[r2SCAN+rVV10 with HSE06 band edges] film of hexagonal titanium (0001) on cubic beryllium sulfide (110) (remark: this method failed a lab check: a barrier's change between two metals on one substrate): n-type barrier height = 1.14 eV, p-type barrier height = 2.93 eV
[r2SCAN] K2BiPaO6 [Fm-3m]: computed bandgap = 2.21 eV
[PBEsol] CaPbCdO2Cl2 [Cm]: minimum optical phonon frequency ω_min at the Γ point (imaginary modes negative) = 62.60 cm-1, average high-frequency dielectric constant = 4.354, isotropically averaged refractive index n(λ → ∞) = 2.087
[r2SCAN] LaCuP2 [P4/nmm]: formation energy = -0.99 eV per atom
[r2SCAN+U] RbMgPuBr6 [P-31c]: mean Bader charge on rubidium atoms = 0.88 e, mean Bader charge on magnesium atoms = 1.72 e, mean Bader charge on plutonium atoms = 1.96 e, mean Bader charge on bromine atoms = -0.76 e
[PET-OMat-S (machine-learned potential)] BeCu2GeTe4 [I-4]: elastic stiffness constant C44 = 34.15 GPa, polycrystalline Poisson's ratio ν (Hill average) = 0.288, polycrystalline longitudinal sound velocity = 3.857 km s⁻¹, polycrystalline shear wave velocity = 2.104 km s⁻¹, Debye temperature derived from elastic moduli = 235.4 K
[r2SCAN] Zn2InCr3S8 [R-3m], at 600 K: lattice thermal conductivity = 5.3 W/(m·K), κL (isotopically pure) = 5.3 W/(m·K), lattice thermal conductivity κL for 100 nm grains = 3.0 W/(m·K), lattice thermal diffusivity (D_lat) = 2.5 mm²/s, CV per unit volume = 2.14 MJ/(m³ K), anharmonic phonon linewidth as a percentage of phonon frequency (weighted by heat capacity) = 2.2
[a learned potential, on a structure that the potential relaxed and DFT didn't] MgAl2O4 [Cmcm]: equilibrium volume V0 from ML force field relaxation only (no DFT relaxation) = 8.42 Å^3/atom, energy of formation ΔEf from a machine-learned interatomic potential at the geometry optimized with that potential rather than DFT = -3.332 eV per atom, machine-learned force field energy above the hull of competing phases (MLFF-optimised geometry, not optimised by DFT) = 96 meV atom⁻¹ [experiment: MgAl2O4 (Fd-3m): volume 9.45 Å³/atom (diffraction); MgAl2O4 (spinel, Fd-3m): formation enthalpy -553 kcal/mol (298 K)]
[r2SCAN] Ca5Ga2N4 [Cmce]: net spin moment = 0.06 μB per atom
[r2SCAN] NbGe [Cmcm]: real part of the relative permittivity at 633 nm = 8.9, dielectric loss factor ε″ at 633 nm wavelength = 23
[r2SCAN] Hf4Co3Ir [R-3m]: maximum ρλ over the transport axes = 20.3 ×10⁻¹⁶ Ω m², spin polarisation of the current = 37 %
[r2SCAN] Ba7Nb3O15 [P1]: bulk elastic modulus = 77 GPa
[r2SCAN+rVV10] BiGa2Se4 [P4/nnc]: bulk modulus B = 25.0 GPa
[r2SCAN] rutile PtO2 [P4_2/mnm]: N(EF) including spin-orbit coupling = 0.20 per eV per atom, cohesive energy Ec including the spin-orbit interaction = 4.23 eV per atom
[r2SCAN] Pr2Ru2O7 pyrochlore (remark: 4f levels left out): E_hull = 12 meV atom⁻¹, mass density = 6.96 g/cc, net non-4f magnetic moment = 0.00 μB per formula unit
[r2SCAN] ZrIr2/SiGe (110) interface: interface energy per unit area = 0.25 J/m^2
[r2SCAN] Pt3Ge2(010) surface [Pnma], top layer Ge, then 2 Pt: surface energy = 1.57 J/m^2
[r2SCAN+rVV10 with HSE06 band edges] tungsten disulfide/zirconium nitride chloride heterobilayer (remark: this method failed a lab check: barrier for holes): valence-band offset (ZrNCl minus WS2) = -1.57 eV
[r2SCAN] YAl [Cmcm]: mean Bader charge on yttrium atoms = 1.33 e, mean Bader charge on aluminum atoms = -1.33 e
[r2SCAN] Ba2Pt4In3Ge [P-4m2]: Drude plasma frequency = 3.83 eV, Fermi velocity vF (rms) = 5.28 ×10⁵ m/s, ρ0λ product = 19.1 ×10⁻¹⁶ Ω m², minimum plasma frequency = 2.32 eV, max. plasma freq. = 4.39 eV, ρλ product along the best axis = 14.8 ×10⁻¹⁶ Ω m²
[r2SCAN] FrS2AtO8 [C2/m]: Vzz at the At nucleus = -490 ×10²¹ V/m², η of the EFG at At = 0.07
[HSE06] SrLa2O4 [Fd-3m], (110) surface, ending in half a plane of La over O, from the bulk band edges: surface IP = 4.78 eV
[r2SCAN+rVV10] HfI2Cl2 [P2/c]: E_hull = 6 meV atom⁻¹, cohesion energy = 4.03 eV per atom, mass density = 4.86 g/cc, formation energy E_f calculated with spin–orbit coupling (SOC) = -1.582 eV per atom
[r2SCAN+rVV10] ordered CdSnSb1.5P0.5 [C2]: K/μ = 2.23, longitudinal speed of sound = 3.75 km s⁻¹, transverse acoustic velocity = 1.98 km s⁻¹, vm = 2.22 km s⁻¹, Debye temperature = 208 K, minimum lattice thermal conductivity = 0.43 W/(m·K)